crystal, space group, system, method, remark, result, observed
intermetallic NiCu, Cmmm, -, r²SCAN, -, imaginary part of the interband dielectric function at 0.5 eV 74; imaginary part of the interband dielectric function at 0.75 eV 50; imaginary part of the interband dielectric function at 1 eV 33; imaginary part of the interband dielectric function at 1.25 eV 28; imaginary part of the interband dielectric function at 1.5 eV 24; imaginary part of the interband dielectric function at 2 eV 18, -
orthorhombic PtSi(011)/rhombohedral Sr2NBr(0001) stack, -, -, r2SCAN+rVV10, -, minimum atom–atom distance between film and substrate 2.50 Å; interfacial dipole shift 0.64 eV, -
In2Sb2S3Se3, R3m, -, rVV10, -, lowest ω_opt(Γ) (< 0 if imaginary) 20.43 1/cm, -
intermetallic W6Mn7, R-3m, -, r²SCAN, -, shear modulus 129 GPa; Young modulus 314 GPa; Poisson coefficient 0.22; volumetric mass density 13.8 g/cm³; K 185 GPa; AU 0.09, -
intermetallic Zr3AgZn2, P4/mmm, -, r²SCAN, -, "plasma frequency 3.21 eV; vF,rms 3.78 ×10⁵ m/s; bulk resistivity × electron mean free path 19.0 ×10⁻¹⁶ Ω m²; minimum plasma frequency 2.87 eV; maximum plasma frequency 3.36 eV; ρλ along the most favorable axis 16.8 ×10⁻¹⁶ Ω m²", -
C6H6Se6, P21/c, -, rVV10, doubtful, average electron effective mass 2.24 m_0, -
intermetallic FeCoCd, P63/mmc, -, r²SCAN, -, ΔEf 0.4 eV per atom, -
Bi2Te3 (bismuth(III) telluride), Fmm2, -, r2SCAN+rVV10, elastically unstable, stiffness coefficient c11 59.3 GPa; stiffness coefficient c12 20.3 GPa; stiffness coefficient c13 21.0 GPa; stiffness coefficient c22 35.6 GPa; stiffness coefficient c23 11.2 GPa; stiffness coefficient c33 53.7 GPa, -
SrS2, Immm, -, r2SCAN+rVV10, -, effective mass of electrons along the crystallographic a axis 0.14 m_0; me*[010] 1.2 m_0; me* along c 47 m_0, -
double perovskite Mn2CrSbO6 (001), -, "terminated by a half layer of Mn2O2 over 2 O, from the bulk band edges", r2SCAN+U, -, surface ionization energy 5.5 eV, -
barium magnesium silicide (BaMgSi), P63/mmc, -, LDA, -, computed bandgap energy 0.0 eV, -
intermetallic LaNi5Cu7, Imm2, -, r²SCAN, -, bandwidth of hyperbolic dispersion 0.00 eV; interband ε2 averaged over 800–2500 nm 46, -
C7H14ClNS2Sn, P-1, -, r2SCAN+rVV10, -, bulk/shear modulus ratio 2.08; longitudinal wave speed cL 3.09 km/s; shear-wave speed cs 1.67 km/s; average elastic wave velocity vm 1.87 km/s; TD 251 K; minimum lattice thermal conductivity 0.73 W/(m K), -
cobalt iron chromium oxide (CoFeCrO4), Imma, temp. 300 K, r2SCAN+U, -, percentage ratio of third-order to harmonic forces under classical thermal sampling 16; four-phonon percentage of the total scattering rate of heat-carrying phonons 3; percentage contribution of tunneling to thermal conductivity 1, -
palladium titanium sulfide (PdTi4S8), R-3m, -, r²SCAN, -, interband ε2 averaged over 800–2500 nm 14, -
α-tungstic oxide, P4/ncc, ε_biax = +2% in the (001) plane, r²SCAN, -, cell volume per atom 14 Å^3/atom, unstrained WO3 (P4/ncc): volume = 13.74 Å³/atom (diffraction)
BaGe2As2, P42mc, -, r2SCAN + SOC, "The undoped crystal's own electrons and holes change the coefficient by 10 μV/K or more up to 10¹⁸ per cm³ at 600 K and up to 10¹⁹ at 900 K, and the second set's often at heavier doping and lower temperature too. Those values hang on the gap, and on giving electrons and holes the same relaxation time. r2SCAN usually makes a gap too narrow. HSE06 gives these bands a gap of 0.69 eV", "Seebeck coefficient S (undoped, DOS scattering, 300 K) 479 μV K⁻¹; Seebeck coefficient S (undoped, DOS scattering, 600 K) 283 μV K⁻¹; Seebeck coefficient S (undoped, DOS scattering, 900 K) 206 μV K⁻¹", -
GdInO3 (gadolinium indate), Pnma, -, r²SCAN, -, Bader partial charge averaged over Gd sites 2.16 e; Bader partial charge averaged over In sites 1.94 e; Bader partial charge averaged over O sites -1.37 e, -
tantalum boride (Ta5B6), Cmmm, "neutral B-site vacancy (V_B), 4j site at (0, 0.46, 0.5), B-rich conditions", r²SCAN, -, energy of formation 0.9 eV, -
potassium thallium neptunium oxide (K2TlNpO5), Immm, -, r²SCAN, -, "neptunium 6d occupation number per atom 1.8; neptunium 6d band centre (filled states only, valence band top at zero) -3.46 eV; neptunium 5f occupation number per atom 3.5; neptunium 5f band centre (filled states only, valence band top at zero) -2.11 eV; oxygen 2p occupation number per atom 4.6; oxygen 2p band centre (filled states only, valence band top at zero) -2.10 eV", -
Cu3AsSe2S2, Fmm2, temp. 300 K, r²SCAN, -, median MFP of heat-carrying phonons 89 nm; median vg (heat carriers) 2.2 km/s; median lifetime of heat-carrying phonons 34 ps, -
intermetallic Mn5Rh, Amm2, -, r²SCAN, -, largest on-site spin moment (sphere-integrated) 3.75 μ_B, -
francium rhenium oxide (Fr5ReO6), C2/m, -, HSE, -, computed bandgap energy 3.1 eV, -
palladium indium antimonide (Pd14InSb), P4/mmm, -, r²SCAN, -, shear modulus 44.2 GPa; Young modulus 122 GPa; Poisson coefficient 0.38; volumetric mass density 11.6 g/cm³; K 174 GPa; AU 2.2, -